Simulation summary

Within r2SCAN, PdAsSe [Pca21] is found to have a volume of 19.3 Å³/atom. As measured, PdAsSe (P213) has a volume of 18.87 Å³/atom (diffraction). Within r²SCAN+rVV10 and r²SCAN, SrRbCl3 [Pnma] is found to have an electron Frohlich coupling of 4.34, an electron polaron binding of 96 meV, an electron polaron mass of 1.2 m_e and a mean longitudinal polar phonon of 21 meV.